Computed values

SnSc$_2$As [R-3m]
functional: mBEEF
energy of formation: -1.02 eV/atom

MoFeLiO$_4$Cl [P2$_1$/m]
functional: r²SCAN+U
energy of formation: -1.91 eV/atom

NaCeO(AsO4) [C2/c]
functional: r2SCAN meta-GGA
energy of formation: -2.40 eV/atom

Cs2KRbAgAuP2 [P1]
functional: AM05
energy of formation: -0.34 eV/atom

Ga2TaSe5 [P1]
functional: r²SCAN+rVV10
energy of formation: -0.74 eV/atom

Ti$_5$Si$_3$ [P6$_3$/mcm]
functional: r2SCAN meta-GGA
energy of formation: -0.80 eV/atom
experiment: formation enthalpy -579 kJ/mol (hexagonal)

SnAgPdHf [F-43m]
functional: r2SCAN meta-GGA
energy of formation: -0.32 eV/atom

hemimorphite (Zn$_4$Si$_2$O$_7$(OH)$_2$·H$_2$O)
functional: LAK
energy of formation: -1.94 eV/atom
experiment: formation enthalpy -3865 kJ/mol for Zn4Si2H4O10 (298.15 K, melt solution calorimetry)

CaSrSSe [R3m]
functional: DFT-LDA
energy of formation: -2.34 eV/atom

Pt$_9$NiNb$_2$ [P4/mmm]
functional: r2SCAN meta-GGA
energy of formation: -0.52 eV/atom

ZrAlSe [P4/nmm]
functional: r2SCAN meta-GGA
energy of formation: -0.98 eV/atom

Ac$_2$Si$_2$Se$_7$ [P2$_1$/c]
functional: r2SCAN meta-GGA
energy of formation: -1.36 eV/atom

AcEuCl$_4$ [C2/c]
functional: r²SCAN+rVV10
energy of formation: -2.62 eV/atom

Al$_4$IrCo$_2$ [P4/mmm]
functional: r2SCAN meta-GGA
energy of formation: -0.58 eV/atom

AlCu$_2$RhSc$_4$ [R-3m]
functional: r2SCAN meta-GGA
energy of formation: -0.53 eV/atom

α-ThC$_2$
functional: r²SCAN+rVV10
energy of formation: -0.40 eV/atom
experiment: formation enthalpy -117.2 kJ/mol (monoclinic, 298 K)

Fe6Al2GaB6 [C2/m]
functional: r2SCAN meta-GGA
energy of formation: -0.26 eV/atom

TbPm$_2$Cs$_3$Se$_6$ [C2/m]
functional: r²SCAN+rVV10
energy of formation: -2.04 eV/atom

ZnAg$_3$Sr$_6$ [P2$_1$/m]
functional: r2SCAN meta-GGA
energy of formation: -0.16 eV/atom

VMn$_2$O$_4$ [P1]
functional: r²SCAN+U
energy of formation: -2.21 eV/atom

GaH$_2$Br$_5$ [P1]
functional: r²SCAN+rVV10
energy of formation: -0.57 eV/atom

Cr$_2$Ti$_4$Ge$_5$ [Ibam]
functional: DFT (PBEsol)
energy of formation: -0.56 eV/atom

Bi$_2$Mg [Cmcm]
functional: r²SCAN+rVV10
energy of formation: -0.04 eV/atom

InAsO$_4$ [I4$_1$/a]
functional: DFT (PBEsol)
energy of formation: -1.43 eV/atom
experiment: InAsO4 (phase not stated): formation enthalpy -233.8 kcal/mol (298 K)